Computed values

Sr5CaS6 (C2/m) | r²SCAN+rVV10 | √⟨u²⟩ per Cartesian component for Sr at 298 K 0.090 Å | √⟨u²⟩ per Cartesian component for Ca at 298 K 0.096 Å | √⟨u²⟩ per Cartesian component for S at 298 K 0.092 Å
Pd5CuGe (#15) | DFT (r2SCAN) | unscreened Drude plasma energy 3.94 eV | minimum unscreened plasma energy over polarizations 3.39 eV | plasmonic FOM (−Re ε/Im ε) at 633 nm 0.40 | α_s (opaque sample) 35 % | VLT (10 nm film) 23 % | hyperbolic spectral bandwidth Δ(ħω) 0.00 eV
Pd2Ag3 (P21/m) | DFT (r2SCAN) | ε_1 at 633 nm -7.9 | imaginary permittivity ε″ at 633 nm 16
BNH (#8) | hybrid DFT (HSE06) | computed E_g 5.34 eV
AlMn (#123), (001) in-plane biaxial strain of +2.4%, no out-of-plane cell relaxation | DFT (PBEsol) (remark: not the ground state) | mean nearest-neighbor separation 2.575 Å | shortest Al–neighbor distance in the first coordination shell 2.575 Å | largest Al–ligand distance in the first coordination shell 2.857 Å
B16Co60Hf19Si5 metallic glass | DFT (r2SCAN) (remark: a learned potential made the glass) | harmonic c_V at 500 K 0.327 J/(g K) | harmonic c_V at 600 K 0.332 J/(g K)
Li4Ca2MgSi2N6 (#12) | DFT (r2SCAN) | EFG V_zz (Si) 2.78 ×10²¹ V/m² | Si-site field-gradient asymmetry parameter 0.41
AgCuAl2O4 (#187) | DFT (r2SCAN) (remark: signs depend on the cell's orientation) | bare electronic contribution to r22 -0.26 pm/V
Lu2CS (#166) | r²SCAN-L | volume 17.4 A^3/atom
h-BN (P63/mmc), N on B's site next to interstitial H | DFT (r2SCAN) (remark: the host may rearrange around N_B–H_i(-1)) | E_bind for N_B^{0} + H_i^{-1} -> (N_B-H_i)^{-1} (positive = bound) 1.11 eV
Ba2N2Se (#15) | r²SCAN+rVV10 | volume 25.5 A^3/atom
La4Ga2Si3Ge3 (C2) | DFT (r2SCAN) | density 6.011 g cm⁻³ | mean nearest-neighbor separation 2.646 Å | unit-cell parameter a 6.248 Å | lattice constant b 14.12 Å | unit-cell parameter c 6.245 Å | angle β between the conventional lattice vectors a and c 91.30 degrees
Ba4In2Te2Se5 (#127), nitrogen at the tellurium position (N_Te) | r²SCAN+rVV10 with HSE06 band edges | E_ZPL (electron capture, initial charge 0) 1.50 eV | Franck-Condon shift d_FC for capture of an electron by a center of charge 0 0.56 eV | mean phonon energy ħω for electron capture at q = 0 26 meV | HR factor S, lower limit (e⁻ capture, charge state 0) 21.5 | classical activation energy for non-radiative electron capture by a centre of charge 0 0.40 eV | free-to-bound emission peak (radiative electron capture, initial q = 0) 0.94 eV
C28H22Cl2N4O8Re2 (#2) | hybrid DFT (HSE06) | computed E_g 3.06 eV
LaIrSn2 (#63) | DFT (r2SCAN) | mean imaginary part of the interband dielectric function from 800 to 2500 nm 23
Cd2SiAs4 (#62), tin at the arsenic position (Sn_As), 4c site (0.11, 0.25, 0.43) | r²SCAN with HSE06 band edges | trap level E_t − E_v (0/−1) 0.02 eV | trap depth E_c − E_t (0/−1) 0.75 eV
Ni2GaSbO6 (#146) | r²SCAN+U shifted to the HSE06 gap | static index of refraction (electronic only) 2.03 | high-frequency relative permittivity 4.11 | index of refraction n for 589 nm light 2.08 | zero-frequency electronic birefringence Δn(0) 0.017 | birefringence at a wavelength of 589 nm 0.017 | Abbe number V_d 29
rhombohedral CrBr3 | r²SCAN with spin–orbit coupling | Br orbital magnetic moment (spin quantization axis along c) 0.004 μ_B | orbital magnetic moment of chromium with spins along the a axis 0.013 μ_B | orbital magnetic moment of bromine with spins along the a axis 0.004 μ_B
CaAu3Ge2 (C2/m) | DFT (r2SCAN) | hyperbolic spectral bandwidth Δ(ħω) 0.00 eV | mean imaginary part of the interband dielectric function from 800 to 2500 nm 37
B4P3Sb (#38) | DFT (r2SCAN) | computed E_g 0.57 eV
Ba2NF (R-3m), +0.8% biaxial strain in the (0001) plane | DFT (PBEsol) | frequency of the lowest Γ-point optical mode (negative values denote imaginary frequencies) -28.72 cm⁻¹
Sc2Te2Se (Cc) | PET-OMat-S (machine-learned potential) | frequency of the lowest Γ-point optical mode (negative values denote imaginary frequencies) 52.99 cm⁻¹
LiMgP (#62) | DFT (r2SCAN) | volume 18.1 A^3/atom
SrCdB8O14 (#6) | a hybrid's calculation of manganese's light (HSE06 ΔSCF on r²SCAN+U's structure, scaled to measurement) | Mn²⁺ emission energy 2.34 eV
Nb5Si2As (#140) | DFT (r2SCAN) | ε_2^inter(0.5 eV) 83 | ε_2^inter(0.75 eV) 55 | ε_2^inter(1 eV) 37 | ε_2^inter(1.25 eV) 27 | ε_2^inter(1.5 eV) 21 | ε_2^inter(2 eV) 18
CaSi/4H-SiC(000-1) Schottky junction | DFT (r2SCAN) | areal energy density of the interface 1.87 J/m2
C10H18BF3NO3PS (#2) | r²SCAN+rVV10 | EFG V_zz (B) 2.17 ×10²¹ V/m² | B-site field-gradient asymmetry parameter 0.82 | B quadrupolar coupling constant C_Q (absolute value) 2.13 MHz | highest-frequency B NQR line 1.18 MHz | EFG V_zz (P) -3.99 ×10²¹ V/m² | P-site field-gradient asymmetry parameter 0.11
Ti3Ru4Sb2 (#160) | DFT (r2SCAN) | density 8.96 g cm⁻³ | energy relative to competing phases 5 meV atom⁻¹ | cohesive energy of the solid 5.61 eV/atom
β-Ga2O3, lithium–nitrogen defect pair (Li_Ga–N_O) | DFT (r2SCAN) | metastable trap level E_t − E_v (+4/+3) -0.40 eV | metastable trap level E_t − E_v (0/−1) 1.74 eV | metastable trap level E_t − E_v (−1/−2) 1.46 eV
Ba2SrO3 (Immm) | DFT (r2SCAN) | bulk modulus B 80 GPa
CaGa2S4 (#14) | DFT (r2SCAN) | effective mass of holes at 8° to the a-axis 1.9 mₑ | hole effective mass m_h* at 8° from the (001) normal 2.6 mₑ
Ba2B10O17 (#2) | SCAN | unit-cell parameter a 6.714 Å | lattice constant b 9.851 Å | unit-cell parameter c 10.004 Å | lattice angle α 76.73 degrees | β 83.41 degrees | unit cell angle ∠(a, b) 73.46 degrees